Calculated properties

ZnCdMg$_2$S$_4$ [I$\bar{4}$2m, tetragonal]
functional: r2SCAN
cell volume per atom: 22.5 Å3/atom

SiH2S [Pmmn]
functional: r2SCAN+rVV10
cell volume per atom: 15.9 Å3/atom

Al$_3$Hf$_2$ [P4/m, tetragonal]
functional: r2SCAN
cell volume per atom: 18.0 Å3/atom

Ag2ZnSnS4 [I-4]
functional: r2SCAN
cell volume per atom: 23.0 Å3/atom

ZnIr$_2$B [Cmcm, orthorhombic]
functional: r2SCAN
cell volume per atom: 12.2 Å3/atom

CrMnNa$_2$Te$_4$ [P2/m, monoclinic]
functional: r2SCAN+rVV10
cell volume per atom: 26.3 Å3/atom

Co10CuPd [P-6m2], 2 + 2 superlattice
functional: PBEsol
cell volume per atom: 10.8 Å3/atom

AlPt2Ga [I4/mmm]
functional: r2SCAN
cell volume per atom: 14.6 Å3/atom

MoZn$_3$O$_6$ [Pna2$_1$, orthorhombic]
functional: r2SCAN+rVV10
cell volume per atom: 10.9 Å3/atom

Rb2LiFeF6 [Fm-3m]
functional: r2SCAN+U
cell volume per atom: 13.8 Å3/atom
measured: Rb2LiFeF6 (R-3m): volume 14.37 Å³/atom (diffraction)

SnZn$_2$Ag$_4$SiO$_8$ [P1, triclinic], -1.6% biaxial strain in the (100) plane
functional: PBEsol
cell volume per atom: 13.5 Å3/atom

InNiMg$_2$Ba [P4/mmm, tetragonal]
functional: r2SCAN
cell volume per atom: 25.6 Å3/atom

NbCu$_5$O$_4$ [P$\bar{1}$, triclinic]
functional: r2SCAN
cell volume per atom: 12.9 Å3/atom

Cu$_{14}$PtPd [Amm2, orthorhombic]
functional: r2SCAN
cell volume per atom: 12.0 Å3/atom

ScHfCo4 [F-43m]
functional: r2SCAN
cell volume per atom: 13.0 Å3/atom

Cu2VO4(OH) [P212121]
functional: r2SCAN+U
cell volume per atom: 10.8 Å3/atom
measured: volume 10.77 Å³/atom (293 K, diffraction)